## LiAgCl2 (I-42d)
GGA-PBEsol results
single-crystal elastic constant C13: 27.15 GPa
single-crystal elastic constant C33: 31.74 GPa
single-crystal elastic constant C44: 5.85 GPa
Poisson's ratio (Voigt–Reuss–Hill average): 0.426
polycrystalline longitudinal sound velocity: 3.221 km/s
polycrystalline shear wave velocity: 1.158 km/s

## LiLa2RuO6 (C2/m)
DFT-LDA results
remark: not the ground state
highest spin magnetic moment among all atomic sites: 1.834 μ_B
experimental value: LiLa2RuO6 (P21/c): ordered moment 2.2 μB (powder, for Ru, neutron diffraction)

## Ba3CrN4 (Pnma)
r²SCAN results
density-of-states mass of conduction electrons: 1.6 m_e
conduction-band effective DOS at 300 K: 5.1e+19 cm⁻³
energy separation between the two lowest conduction bands: 0.00 eV
mh*: 2.0 m_e
DOS effective mass m*_DOS (holes): 2.3 m_e
effective density of states at the valence band edge at 300 K: 8.9e+19 cm⁻³

## RhCuAgZn (F-43m)
r²SCAN results
⟨q_Bader⟩(Rh): -0.46 e
⟨q_Bader⟩(Cu): 0.15 e
⟨q_Bader⟩(Ag): -0.12 e
⟨q_Bader⟩(Zn): 0.43 e

## CsBeCl3 (C2/m)
r2SCAN+rVV10 results
dE_g/dP: 251 meV/GPa
calculated hydrostatic deformation potential of the gap (dE_g/dlnV): -4.01 eV
calculated volume deformation potential of the minimum direct band gap: -2.82 eV
inverse volume compressibility: 16.0 GPa

## Co3PdNi8 (C2/m)
HSE results
remark: doubtful: the cell isn't fully relaxed
ΔEf: -0.18 eV per atom

## C3H8Cl5N2NaO2Os (P-1), (100) surface, ending in Cl (out of H2ClO) over H2O (out of H2ClO) and Cl, from the bulk band edges
r2SCAN+rVV10 results
surface ionization potential: 6.04 eV

## YZnGa (Immm)
r²SCAN results
⟨q_Bader⟩(Y): 1.62 e
⟨q_Bader⟩(Zn): -0.64 e
⟨q_Bader⟩(Ga): -0.97 e

## CaFeRhGe2 (I-4m2)
r²SCAN results
magnetization M: 0.00 μB per atom

## Sn5Se6 (C2/m)
r²SCAN results
ΔEf: -0.40 eV per atom

## YIrCu (Imma)
r²SCAN results
elastic stiffness C11: 225 GPa
elastic stiffness C12: 107 GPa
elastic stiffness C13: 138 GPa
elastic stiffness C22: 258 GPa
elastic stiffness C23: 102 GPa
elastic stiffness C33: 206 GPa

## Sc6GeTe3Se2 (C2/m)
r²SCAN results
CIE L*: 63
colour parameter a*: -1
yellowness (b*): 2
chroma (C*ab): 2